## InSc2N3 in C2/m, +0.8% biaxial strain in the (001) plane
DFT (LDA) results
longest distance from Sc to its first shell of neighbours: 2.260 Å
strain normal to the (001) plane: -0.543 %

## NaCl-type CaTe, at 8 GPa
DFT (LDA) results
volume: 26.4 Å³ per atom
lab value: CaTe (Fm-3m) at ambient pressure: volume 31.93 Å³/atom (diffraction)

## SnCuThH in P3m1
DFT (r2SCAN) results
calculated band gap: 0.00 eV

## rocksalt BaSe, -0.5% uniaxial strain along [110]
PBEsol+SOC results
hole mass (harmonic mean over directions): 0.400 m_e

## NbCu3Se2S2 in Cmm2
r2SCAN+rVV10 results
density: 4.98 g/cm³
energy above competing phases: -1 meV/atom
cohesive energy: 4.48 eV/atom

## BeScSiO5H in P2_1/c
DFT (r2SCAN) results
electronic permittivity by r2SCAN: 3.09

## LiPbTb3Te3 in Pm-3m, temperature: 300, doping: 20
DFT (r2SCAN) results
remark: 4f levels left out
complexity factor with 10²⁰ electrons per cm³ at 300 K: 3.5
complexity factor with 10²⁰ holes per cm³ at 300 K: 3.1

## AlGaMg2Li4 in P-4m2
DFT (PBE) results
volume: 17.8 Å³ per atom

## Cs3EuI5 in I4/mcm
DFT (PBE) results
density: 3.93 g/cm³
energy above competing phases: 73 meV/atom
cohesive energy: 2.71 eV/atom
lab value: Cs3EuI5 (phase not stated): density 4.55 g/cm³ (hexagonal)

## ZnCe2As4 in P-4m2
DFT (PBE) results
density: 6.77 g/cm³
energy above competing phases: 0 meV/atom
cohesive energy: 4.00 eV/atom
states at Fermi level: 1.60 per eV per atom

## Ga2LaYO6 in R32
DFT (r2SCAN) results
calculated band gap: 4.63 eV

## TlAs in R-3m
DFT (PBE) results
density: 8.42 g/cm³
energy above competing phases: 21 meV/atom
cohesive energy: 2.47 eV/atom
states at Fermi level: 0.48 per eV per atom

## Y3O4Br in Cmcm
r2SCAN+rVV10 results
energy of formation: -3.67 eV per atom

## V3NaC2O2 in P6_3/mmc
DFT (r2SCAN) results
net moment: 0.00 μB per atom

## Os2LuGe2 in I4/mmm
r2SCAN, for the best-conducting or the mean polarisation results
remark: above a zero of ε1 at 2.13 eV that is too damped to count
energy of the lowest plasmon for the best-conducting or the mean polarisation: 20.36 eV

## L12 Cu3Pt, at 6 GPa
DFT (PBEsol) results
remark: doubtful
electron-phonon coupling constant λ: 0.119
electrons' mean free path at 300 K: 29.98 nm

## hexagonal MnRbCl3
r2SCAN+U+rVV10 results
largest altermagnetic splitting: 0.03 eV
lead of the best altermagnetic order over the best other: 6.9 meV per magnetic atom

## Ta2LiCsO6 in Fm-3m
DFT (PBE) results
remark: doubtful
hole mass (harmonic mean over directions): 1.531 m_e

## Sn2HfO6 in Pnnm
an optimally tuned hybrid with spin-orbit coupling results
calculated band gap: 4.44 eV

## zinc-blende SiGe in F-43m, -0.8% biaxial strain in the (001) plane
DFT (PBEsol) results
lowest optical phonon at the zone centre (negative if imaginary): 413.2 cm⁻¹

## AlLiSi in F-43m, +2% biaxial strain in the (110) plane
DFT (r2SCAN) results
calculated band gap: 0.25 eV

## BaAs2O6 in P-31m
r2SCAN+rVV10 results
density: 5.27 g/cm³
energy above competing phases: -59 meV/atom
cohesive energy: 4.80 eV/atom

## K2NO3I in R3m
DFT (r2SCAN) results
energy of formation: -1.23 eV per atom

## Al2GaRu2 in I4/mmm, wavelength: 633, thickness: 10
DFT (r2SCAN) results
redness a*: -1
yellowness b*: 3
chroma C*: 3
share of sunlight that a flat surface absorbs: 53 %
transmittance of daylight through a film 10 nm thick: 28 %
width of the hyperbolic range of photon energy: 0.57 eV

## ZnMgO2 in P4/mmm
DFT (PBEsol) results
static permittivity: 16.1

## GaZn2PN4 in I-4
r2SCANh results
calculated least direct gap: 4.25 eV
density: 5.66 g/cm³

## Mg2BaP2 in P-3m1
r2SCAN+rVV10 results
energy of formation: -1.13 eV per atom

## ErCo4B4 in P42/nmc
DFT (r2SCAN) results
remark: 4f moments left out; the magnetic order is undecided
largest atomic moment: 0.63 μB
magnetisation: 0.00 T
size of the spin polarisation at Fermi level: 0.0 %
lead of parallel spins over the best other order: -3 meV per magnetic atom

## NaYSe2 in R-3m
LAK results
calculated band gap: 2.51 eV

## Ag4B3C in P-6m2
DFT (PBEsol) results
remark: doubtful: the cell and its end members may not have kept one structure
energy of mixing from AgB and AgC in the P63/mmc structure: -38.87 meV/atom

## UBaO4 in R-3m
hybrid DFT (HSE06) results
calculated band gap: 3.37 eV

## ZnLiP in F-43m
DFT (PBEsol) results
lowest optical phonon at the zone centre (negative if imaginary): 236.4 cm⁻¹